We ran SCAN+rVV10 on Ti3MoSi2Ge2 [Pmm2] and found that its volume is 15.2 Å³ per atom.
We ran r²SCAN+rVV10 on tetragonal RbPaSeS2 [P4/mmm, no. 123] and found that its volume is 30.0 Å³ per atom.
We ran DFT (PBEsol) on rhombohedral InFeB2O6 [R-3, no. 148] (remark: not the ground state) and found that its volume is 9.7 Å³ per atom.
When orthorhombic La3PtSi3 [Imm2, no. 44] is calculated with r2SCAN meta-GGA, the volume is 24.5 Å³ per atom.
We ran r2SCAN meta-GGA on monoclinic MgZn11Ga [C2/m, no. 12] and found that its volume is 15.2 Å³ per atom.
When tetragonal SrCaTe4 [P4/nbm, no. 125] is calculated with r²SCAN+rVV10, the volume is 32.6 Å³ per atom.
We ran r2SCAN meta-GGA on Sr3TiTa4O15 [Pc] and found that its volume is 13.3 Å³ per atom.
We ran MACE-MPA-0 (machine-learned potential) on tetragonal MnRh2Al3 [P4/mmm, no. 123] (+2% equibiaxial strain in (110)) and found that its volume is 13.7 Å³ per atom.
We ran r2SCAN meta-GGA on a randomly substituted solid solution of LaAuGe0.5Sn0.5 [P6_3mc, no. 186] and found that its volume is 25.2 Å³ per atom.
We ran GAM on rhombohedral Sc2InO [R-3m, no. 166] and found that its volume is 17.4 Å³ per atom.
When rhombohedral RbIn2AcCl6 [R3, no. 146] is calculated with r²SCAN+rVV10, the volume is 33.0 Å³ per atom.
We ran r2SCAN meta-GGA on Zn2HgTe3 [I212121] and found that its volume is 27.7 Å³ per atom.
When monoclinic HgBe3O4 [P2_1, no. 4] is calculated with r²SCAN+rVV10, the volume is 9.3 Å³ per atom.
When As5Se8 [F-43m] is calculated with r²SCAN+rVV10, the volume is 25.8 Å³ per atom.
We ran r²SCAN+rVV10 on orthorhombic K2PdAs2 [Cmcm, no. 63] and found that its volume is 27.4 Å³ per atom.
We ran r2SCAN meta-GGA on MoCr2Ga [P42/mmc] and found that its volume is 14.0 Å³ per atom.
We ran r2SCAN meta-GGA on hexagonal CaMgGe [P-62m, no. 189] (under uniaxial strain of +2.4% in the [0001] direction) and found that its volume is 23.3 Å³ per atom.
When Lu6ZnIn5O18 [Cm] is calculated with r²SCANh, the volume is 13.2 Å³ per atom.
When tetragonal PbSi6C [P-42m, no. 111] is calculated with r2SCAN meta-GGA, the volume is 18.9 Å³ per atom.
When tetragonal AuAlSnSe4 [I-4, no. 82] is calculated with rVV10, the volume is 27.1 Å³ per atom.
We ran r²SCAN+rVV10 on tetragonal LaScAs [P4/nmm, no. 129] and found that its volume is 24.8 Å³ per atom.
When ZrPt8 [I4/mmm] is calculated with DFT (PBEsol), the volume is 15.4 Å³ per atom.
We ran r2SCAN meta-GGA on Sc3MoC4 [Immm] and found that its volume is 11.9 Å³ per atom.
When trigonal AgGaSTe [P3m1, no. 156] is calculated with DFT-LDA, the volume is 22.5 Å³ per atom.
We ran MACE-MPA-0 (machine-learned potential) on SmMnGa [P4/nmm] and found that its volume is 21.3 Å³ per atom.
We ran r²SCAN+rVV10 on orthorhombic InAl2As3 [Cmc2_1, no. 36] and found that its volume is 24.3 Å³ per atom.
We ran r2SCAN meta-GGA on cubic Y3CBi [Pm-3m, no. 221] and found that its volume is 23.8 Å³ per atom.
When cubic CaF2 [Fm-3m, no. 225] (-3% equibiaxial strain in (110)) is calculated with MACE-MPA-0 (machine-learned potential), the volume is 13.6 Å³ per atom. In experiments on unstrained CaF2 (Fm-3m), the volume is 13.59 Å³/atom (diffraction).
When NbIn5Al [Cmcm] is calculated with r2SCAN meta-GGA, the volume is 23.5 Å³ per atom.
We ran r2SCAN meta-GGA on orthorhombic TaCo3 [Pmma, no. 51] and found that its volume is 12.7 Å³ per atom. Measurements on TaCo3 (Pm-3m) find a volume of 12.36 Å³/atom (diffraction).
When monoclinic C6H4ClCu2N5 [Cc, no. 9] is calculated with r²SCAN+rVV10, the volume is 10.7 Å³ per atom. As measured, it has a volume of 11.31 Å³/atom (298 K, diffraction).
When tetragonal HfTiSi [P4/nmm, no. 129] is calculated with HISS, the volume is 17.0 Å³ per atom.